According to r2SCAN, Rh4InGa3 (#139) has a volume of 14.3 Å³/atom. At the PET-OMAD-S (machine-learned potential) level, AgAlSiSe4 (#82) shows a volume of 23.7 Å³/atom. At the r2SCAN level, Sc11Co4Al9 (#65) shows a volume of 17.9 Å³/atom. At the r2SCAN+SOC level, BaCaIr2Ge6 (#38) shows a volume of 20.4 Å³/atom. According to r2SCAN+rVV10, Ag3IrCl7 (#8) has a volume of 23.0 Å³/atom. According to r2SCAN, MgPd (#123) has a volume of 15.7 Å³/atom. Measurements on MgPd (Pm-3m) find a volume of 15.19 Å³/atom (diffraction). According to r2SCAN, InGaS2 (#140) has a volume of 23.0 Å³/atom. According to HSE06, InGa5PBi5 (#156) has a volume of 31.0 Å³/atom. According to r2SCAN, ZrNi4Ir (#216) has a volume of 12.6 Å³/atom. At the vdW-DF3-opt1 level, fcc Ar (Fm-3m) (at 4.5 GPa) shows a volume of 24.6 Å³/atom. According to r2SCAN, Ti3Rh2Au3 (#189) has a volume of 16.1 Å³/atom. According to PET-OMat-S (machine-learned potential), Ti2Pd2SiGe (#11) (2 + 2 superlattice) has a volume of 15.4 Å³/atom. According to r2SCAN, Sc4Pd3PtBi4 (#215) has a volume of 22.6 Å³/atom. According to r2SCAN, Y6C2OS3 (#12) has a volume of 18.4 Å³/atom. At the r2SCAN level, InGaAl2Sb4 (#115) shows a volume of 30.6 Å³/atom. At the PBEsol level, ErPdSb (#216) shows a volume of 23.0 Å³/atom.